DFT results

* hexagonal Nb4B2SnGe (P-6m2): PBEsol+DMFT calculated Eg 0.00 eV
* cubic BaSr3Pd (Pm-3m): DFT (r2SCAN) color coordinate L* 81, a* value -10, CIELAB b* 15, CIELAB chroma 17
* orthorhombic Rb4Au2AsP (Amm2): r2SCAN+rVV10 mean net atomic charge of Rb from Bader analysis 0.74 e, mean net atomic charge of Au from Bader analysis -0.53 e, mean net atomic charge of As from Bader analysis -0.96 e, mean net atomic charge of P from Bader analysis -0.94 e
* stannite-type Cu2ZnSiTe4, Cu vacancy, in the growth that favours it most: r2SCAN+rVV10 with HSE06 band edges E_f(q = 0, EF = E_VBM) 0.41 eV, E_f(q = -1, EF = E_VBM) 0.45 eV
* monoclinic AgGaSe2 (C2): SevenNet-0 (machine-learned potential) average volume per atom 25.8 Å3/atom; vs experiment: AgGaSe2 (I-42d): volume = 24.26 Å³/atom (diffraction)
* triclinic CaCo2Mn4O12 (P1): r2SCAN+U+rVV10 elastic stiffness C11 340 GPa, elastic stiffness C12 82.3 GPa, elastic stiffness C13 28.0 GPa, elastic stiffness C22 339 GPa, elastic stiffness C23 28.6 GPa, elastic stiffness C33 82.1 GPa
* double perovskite Sr2CaWO6 (P21/c): MS2 average volume per atom 13.8 Å3/atom; vs experiment: volume = 13.84 Å³/atom (293 K, diffraction)
* rhombohedral KIrF6 (R-3): DFT (r2SCAN) (remark: has imaginary modes) frequency of the most unstable phonon mode -25 1/cm, phonon cutoff frequency 683 1/cm, zone-center wavenumber νLO of the highest longitudinal mode 681 1/cm